{"formula": "copper", "case": "at 1.5 GPa", "xc": "PET-OMAD-S (machine-learned potential)", "atomic volume [Å3/atom]": 11.2, "experiment": "Cu (Fm-3m) at ambient pressure: volume 11.81 Å³/atom (diffraction)"}